Calculated properties

crystal & symmetry & case & lab value & functional & calculated band gap [eV] \\
\hline
C$_{16}$H$_{11}$BrO & P2$_1$/c & at 1 GPa & - & r2SCAN+D3(BJ) & 1.95 \\
YCu$_3$Te$_3$ & R$\bar{3}$ & - & YCu3Te3 (trigonal, P-3): band gap = 0.72 eV (thermal gap from conductivity) & HSE06 hybrid DFT & 1.31 \\
SrNbO$_2$N (strontium niobium oxynitride) & Ima2 & - & SrNbO2N (alloy, I4/mcm): band gap = 1.9 eV (optical absorption edge) & HSE06 hybrid DFT & 1.37 \\
NiPdGe & P4/nmm & - & - & r2SCAN meta-GGA & 0.00 \\
Y$_3$Ru$_2$Zn$_4$ & C2/m & +1% biaxial strain in the (001) plane & - & HSEsol & 0.00 \\
C24H18N4O6PdS2 & P-1 & - & - & HSE06 hybrid DFT & 4.29 \\
Mo2NbGe2 & P4/mbm & - & - & AM05 & 0.00 \\
YInS$_3$ & Pnma & - & - & r2SCANh & 2.73 \\
ordered Cs$_{0.4}$Na$_{0.6}$Br & C2/m & on the lattice of Rb2Na3Br5 & - & RS-DDH & 6.90 \\
lithium aluminum diselenide (LiAlSe2) & I4/mcm & - & LiAlSe2 (Pna21): band gap = 3.6 eV (powder, optical band gap) & DD-r2SCANH & 3.95 \\
Au$_2$SiS$_2$Se & Imm2 & - & - & HSE06 hybrid DFT & 0.00 \\
AlAsS4 & I-4 & - & - & GW (G₀W₀@PBEsol) & 3.22 \\
Cd(OH)F & Pnma & - & - & HSE06+D3 & 3.76 \\
ordered Rb$_2$K$_4$Sb$_{0.5}$As$_{0.5}$Bi & Imm2 & at 4 GPa & - & vdW-DF-C09 & 0.41 \\
BiFeO3 & R3m & - & - & HSE06 hybrid DFT & 3.62 \\
L10 FePd & P4/mmm & - & - & r2SCAN meta-GGA & 0.00 \\